Calculated properties

compound  symmetry  system  theory  remark  result  lab value
La3 Sb1 Te2  #71  -  r2SCAN  -  minimum optical phonon frequency ω_min at the Γ point (imaginary modes negative) 54.97 1/cm  -
Br1 Cl3 Hg1 Rb2  #71  -  r2SCAN+rVV10  -  number of electrons in occupied 3p states per Cl atom 5.7; band center ε_3p − E_VBM of occupied Cl states -1.87 eV  -
molybdenum sulfide selenide  #164  Ni_Mo center  r2SCAN+rVV10 with HSE06 band edges  further charges may be stable  unpaired electron number in the q = +1 state 1  -
CuAu-ordered InAlAs2  P-4m2  -  r2SCAN+rVV10  -  modulus of rigidity 35.5 GPa; elastic modulus 90.7 GPa; Poisson's ratio σ 0.28; mass density 4.80 g/cc; bulk modulus under hydrostatic loading 68.6 GPa; elastic anisotropy (universal index) 0.58  -
La1 Mg2 Sn2  #139  -  r2SCAN  -  ħω_p 4.34 eV; r.m.s. Fermi speed 6.48 ×10⁵ m/s; ρλ 17.7 ×10⁻¹⁶ Ω m²; minimum plasma frequency 3.43 eV; maximum plasma frequency 5.74 eV; product of resistivity and electron mean free path along the most favourable axis 10.9 ×10⁻¹⁶ Ω m²  -
Ca3 In1 N3  #176  -  HSE06  -  computed minimum direct band gap 1.80 eV; bandgap calculated with spin–orbit coupling (SOC) 1.45 eV  -
non-crystalline SnO2-Ga2O3-SiO2 (17.8 mol% SiO2 and 11.1 mol% Ga2O3, balance SnO2)  -  -  r2SCAN+rVV10  a learned potential made the glass  ρ 5.61 g/cc  -
Ge1 Te6 Ti1  #12  N_Te center, 4i site, fractional coordinates 0.37, 0, 0.54, growth regime where this defect forms most readily  r2SCAN+rVV10 with HSE06 band edges  -  ΔH_f (E_F = E_VBM + E_g/2) 2.55 eV  -
GaAlPAs  Pmm2  +1.5% biaxial strain in the (100) plane  QSGW  -  computed E_g 2.03 eV  -
ordered K0.5Na0.5TlO  #8  -  HSE06  -  computed E_g 1.71 eV  -
KLYF  #14  V_F center, reduced coordinates (0.04, 0.51, 0.82), position 4e  r2SCAN with HSE06 band edges  -  spectral width of the emission at T = 300 K (h⁺ capture, initial q = 0) 0.78 eV  -
Cs1 Pa1 Pd1 Se3  #11  -  r2SCAN+rVV10  -  Fermi-level density of states g(E_F) in the presence of SOC 0.52 per eV per atom  -
Al1 V3  #63  -  HSE06  -  average DOS within approximately ±0.2 eV of the Fermi level 0.262 states/eV per atom; energy per atom referenced to the P63/mmc structure -105.1 meV atom⁻¹  -
Al1 N5 Sr3 W1  #14  -  r2SCAN  -  V/N 17.7 Å³ per atom  -
FrHPo  Amm2  -  r2SCAN+rVV10  -  density of states at the Fermi level 0.47 per eV per atom  -
Mn1 O4 Sn1 Zn1  #74  -  r2SCAN+U  -  electric field gradient (EFG) V_zz at zinc nuclei 2.24 ×10²¹ V/m²; asymmetry parameter η of the Zn EFG tensor 0.55; abs(C_Q) for Zn 6.60 MHz; highest Zn NQR frequency 1.88 MHz; electric field gradient (EFG) V_zz at manganese nuclei 3.29 ×10²¹ V/m²; asymmetry parameter η of the Mn EFG tensor 0.33  -
hexagonal samarium trihydride  #165  hole transport  r2SCAN+SOC  The undoped crystal's own electrons and holes change the coefficient by 10 μV/K or more up to 10¹⁸ per cm³ at 300 K, up to 10¹⁹ at 600 K and up to 10¹⁹ at 900 K, and the second set's often at heavier doping and lower temperature too. Those values hang on the gap, and on giving electrons and holes the same relaxation time. r2SCAN usually makes a gap too narrow. In the DFT code and without spin-orbit coupling, HSE06 gives these bands a gap of 0.43 eV  (PF/τ)_max (300 K) 2.5 ×10¹⁰ W/(m K² s); (PF/τ)_max (600 K) 6.8 ×10¹⁰ W/(m K² s); (PF/τ)_max (900 K) 12 ×10¹⁰ W/(m K² s)  -
zinc-blende gallium phosphide  -  diffusion of interstitial K, q = +1  r2SCAN  -  energy barrier for three-dimensional migration 1.22 eV  -
yttrium pyrogermanate  #12  +2% (001) biaxial strain  LDA  -  E(ε) − E(0) 6.177 meV atom⁻¹; mean in-plane stress (negative in compression) 3.660 GPa  -
ordered HgGe0.5Si0.5As2  #82  -  AM05  -  V/N 24.8 Å³ per atom  -
Ga1 Ir1 Mg1 Sr1  #160  at the lattice parameters of SrMgNiGa  r2SCAN  -  ρλ product along [001] 63.96 10⁻¹⁶ Ω m²  -
Hf1 Ni1 Rh1 Zr1  #216  -  r2SCAN  -  number of electrons in occupied 4d states per Rh atom 8.3; E_F-referenced center of mass of the occupied Rh 4d partial DOS -3.45 eV  -
Cu1 La1 Ni1  #51  -  r2SCAN  -  ħω_p 3.60 eV; r.m.s. Fermi speed 3.80 ×10⁵ m/s; ρλ 15.8 ×10⁻¹⁶ Ω m²; minimum plasma frequency 2.92 eV; maximum plasma frequency 3.99 eV; product of resistivity and electron mean free path along the most favourable axis 13.0 ×10⁻¹⁶ Ω m²  -
zircon-type lutetium phosphate  -  -  HSEsol  -  isotropic shear modulus 76.3 GPa; polycrystalline Young's modulus E 199 GPa; ν (polycrystalline) 0.301; elastic constant C11 312 GPa; elastic constant C12 34.5 GPa; elastic constant C13 109 GPa  shear modulus 73.3 GPa (Hill average of elastic constants measured by Brillouin scattering), Young's modulus 192.1 GPa (Hill average of elastic constants measured by Brillouin scattering), Poisson's ratio 0.31 (Hill average of elastic constants measured by Brillouin scattering), C11 320 GPa (Brillouin scattering), C12 36 GPa (Brillouin scattering), C13 115 GPa (Brillouin scattering)
C32H30S2  P-1  -  r2SCAN+rVV10  -  electric field gradient (EFG) V_zz at sulfur nuclei -25.2 ×10²¹ V/m²; asymmetry parameter η of the S EFG tensor 0.64; abs(C_Q) for S 42.3 MHz; highest S NQR frequency 22.5 MHz  -
At1 Ba2 Br1 F2  #99  -  r2SCAN+rVV10  -  density of states effective mass for electrons 0.55 m₀; N_c at 300 K 1e+19 cm^-3; splitting between the lowest and second-lowest conduction bands 0.35 eV; effective hole mass 1.6 m₀; hole density-of-states effective mass 4.8 m₀; effective DOS N_v (T = 300 K) 2.6e+20 cm^-3  -
Ga2 Mn9 Si1 Ti6  #182  -  PBEsol  -  mass density 6.94 g/cc; decomposition energy (negative if stable) 1 meV atom⁻¹; total DOS at the Fermi energy 0.77 per eV per atom  -
Mg1 Ru1 Zn1  #74  -  r2SCAN  -  small-sphere absorption in water over the 400–700 nm range 16 μm²/μm³; small-sphere absorption in water over the 700–1350 nm range 6.6 μm²/μm³  -
Co2O3F  Cmcm  -  r2SCAN+U  -  Co 3d contribution to N(E_F) in states per eV per Co atom 0.020; O 2p contribution to N(E_F) in states per eV per O atom 0.025; F 2p contribution to N(E_F) in states per eV per F atom 0.002  -
Mn1 S6 W1 Zn2  #7  -  r2SCAN+rVV10  -  mass density 4.72 g/cc; decomposition energy (negative if stable) 98 meV atom⁻¹; cohesion energy 4.17 eV per atom  -
Ba3Ca3As4P2  P-62m  -  r2SCAN+rVV10  -  effective mass of conduction electrons within the a–b plane 1.9 m₀; effective mass of electrons along the crystallographic c axis 0.15 m₀  -
Y4CrOS6  Pmn21  -  r2SCAN  -  Y–O nearest-neighbor distance 2.23 Å; Cr–S nearest-neighbor distance 2.39 Å; Y–S nearest-neighbor distance 2.66 Å  -